Calculated properties

PET-OMat-S (machine-learned potential) run on intermetallic Nb₆NiGa (space group Pm3̄) finished: lowest optical phonon at the zone centre (negative if imaginary) = 87.29 cm⁻¹
r2SCAN+D3(BJ) run on 2H-tungsten diselenide, uniaxial [112̄0] strain of -3% finished: lowest optical phonon at the zone centre (negative if imaginary) = 22.31 cm⁻¹, mean lattice thermal conductivity at 300 K = 41.46 W/(m K), lattice thermal conductivity across the c axis at 300 K = 60.92 W/(m K), lattice thermal conductivity along the c axis at 300 K = 2.546 W/(m K), mean lattice thermal conductivity at 300 K with a single isotope of each element = 45.06 W/(m K) [measured: unstrained WSe2 (P63/mmc): thermal conductivity = 40 W/(m K) (in the basal plane, 295 K, time-domain thermoreflectance), thermal conductivity = 2 W/(m K) (along c, bulk)]